DFT results

RbSbF6 (space group R-3)
functional: r2SCAN meta-GGA
static dielectric constant κ: 4.9

Au2Zn3 (space group Fdd2)
functional: r2SCAN meta-GGA
Au 5d electron count per atom (filled states): 9.8
centroid of the occupied Au 5d PDOS (EF = 0): -5.51 eV
Zn 3d electron count per atom (filled states): 10
centroid of the occupied Zn 3d PDOS (EF = 0): -8.20 eV

Ti3Si (space group P6_3/mmc)
functional: r2SCAN meta-GGA
magnetic moment per atom: 0.00 Bohr magnetons per atom

Pt3V (space group P6_3/mmc), moments aligned ferromagnetically
functional: r2SCAN+rVV10
ΔEf: -0.50 eV per atom
expt.: Pt3V (I4/mmm): formation enthalpy = -110 kJ/mol (direct synthesis calorimetry at 1473 K)

Pt7Ni (space group Fm-3m)
functional: PET-OMat-S (machine-learned potential)
volume: 15.1 Å³/atom

NbTa4Hf3C8 (space group P2/m), Si(C) center (next to 3 Hf, 1 Nb and 2 Ta), on 1 of 16 sublattice sites
functional: r2SCAN meta-GGA
energy of substitution: 4.02 eV

In5Hf3 (space group Cmmm)
functional: r2SCAN meta-GGA
lightness in the CIE L*a*b* color space: 79
CIELAB a*: -1
CIELAB b*: -1
C*: 1

OsCd3Na3O8 (space group R-3m)
functional: r2SCAN meta-GGA
Bader partial charge averaged over Na sites: 0.88 e
Bader partial charge averaged over Cd sites: 1.28 e
Bader partial charge averaged over Os sites: 2.68 e
Bader partial charge averaged over O sites: -1.15 e

rock-salt PbSe
functional: r2SCAN meta-GGA
r2SCAN λep at a hole doping of 0.1 h⁺/atom: 0.58
ω_log (r2SCAN, 0.1 holes/atom): 8.5 meV
anisotropic Tc at a doping of 0.1 holes per atom (r2SCAN): 2.2 K
r2SCAN superconducting transition temperature at a doping of 0.1 holes per atom: 1.9 K

GaMgBa (space group P4/nmm)
functional: GGA-PBEsol
minimum optical phonon frequency ω_min at the Γ point (imaginary modes negative): 67.44 cm⁻¹
e-ph resistivity at 300 K (I ∥ ab): 52.62 uOhm cm
e-ph resistivity at 300 K (I ∥ c): 461.7 uOhm cm
electron-phonon coupling constant λ: 0.689
electron MFP at 300 K: 3.061 nm

BaCu(PO4)F (space group P212121)
functional: r2SCAN meta-GGA
rms atomic displacement of barium per Cartesian direction at 298 K: 0.095 angstrom
rms atomic displacement of copper per Cartesian direction at 298 K: 0.084 angstrom
rms atomic displacement of phosphorus per Cartesian direction at 298 K: 0.074 angstrom
rms atomic displacement of oxygen per Cartesian direction at 298 K: 0.102 angstrom
rms atomic displacement of fluorine per Cartesian direction at 298 K: 0.110 angstrom

ordered Sc2Te2.5S0.5 (space group C2/m), calculated at 600 K
functional: r2SCAN+rVV10
remark: metallic, and in good metals electrons carry most of the heat; the lattice part leaves out scattering by electrons, so may be too high
κph: 1.2 W m⁻¹ K⁻¹
monoisotopic lattice thermal conductivity: 1.2 W m⁻¹ K⁻¹
phonon thermal conductivity κph in grains of size 100 nm: 0.99 W m⁻¹ K⁻¹
lattice thermal diffusivity αL: 0.84 mm²/s
volumetric heat capacity at constant volume: 1.48 MJ/(m³ K)
heat-capacity-weighted anharmonic linewidth-to-frequency ratio in percent: 5.7

ZnYF5 (space group C2/c), calculated at 300 K
functional: r2SCAN meta-GGA
phonon frequency below which 50% of the heat is carried: 69 cm⁻¹
phonon frequency below which 90% of the heat is carried: 265 cm⁻¹

Al5Cu2Co2Rh (space group C2/m)
functional: MACE-MPA-0 (machine-learned potential)
remark: without LO-TO splitting
ω_max(Γ): 349 cm⁻¹

Rh2NiScB (space group P4/mmm), (212) face, NSP calculation
functional: r2SCAN meta-GGA
workfunction: 4.42 eV

I-4 Ni3P(110) on F-43m SiGe(110)
functional: r2SCAN+rVV10
remark: this method failed a lab check: work of separation
work of separation W_sep: 2.24 J m-2

α-PbF2, electron transport
functional: HSE06 + spin-orbit coupling
peak thermoelectric power factor per relaxation time at 300 K for a thermopower magnitude of 100 μV/K or more: 14 ×10¹⁰ W/(m K² s)

PbTl2Pd3Ca3 (space group Amm2)
functional: r2SCAN meta-GGA
imaginary part of the interband dielectric function at 3 eV: 7.6
imaginary part of the interband dielectric function at 5 eV: 4.5

SrAg2Al5 (space group Immm), neutral Sr vacancy, 32-atom cell, from the pure elements
functional: mBEEF
remark: doubtful: it includes the strain energy of another functional's geometry
formation enthalpy: 2.89 eV

RbTlMnBr6 (space group P-31c)
functional: r2SCAN+U+rVV10
energy above the convex hull: 186 meV per atom
mass per unit volume: 4.36 g/cm3
formation enthalpy with spin-orbit coupling: -0.937 eV per atom

Mo2MnCaO8 (space group I-4m2)
functional: r2SCAN+U
TN: 4.0 K
molecular-field ordering temperature: 5.3 K
paramagnetic Curie–Weiss temperature: -6.2 K
spin wave (SW) bandwidth WSW: 0.58 meV
maximum spin wave speed c_max: 0.30 km/s

Sr2BiAlS5 (space group Cmc21)
functional: r2SCAN shifted to the HSE06 gap + spin-orbit coupling
calculated onset–gap separation (E_onset − E_gap): 0.17 eV
optical absorption edge at 10 μm⁻¹ (direct transitions only): 2.70 eV
589 nm absorption coefficient due to k-conserving transitions: 0.00 per μm
theoretical maximum power conversion efficiency of a 0.5 μm thick solar cell from direct absorption: 12.5 %

In2MgSeS3 (space group P1), uniaxial strain ε = +3.6% along [100]
functional: GGA-PBEsol
volume: 25.8 Å³/atom

PdK2Br4 (space group P4/mmm)
functional: r2SCAN+rVV10
energy above the convex hull: 0.0 meV per atom
cohesive energy of the solid: 3.07 eV per atom
mass per unit volume: 3.67 g/cm3
expt.: density = 3.559 g/cm³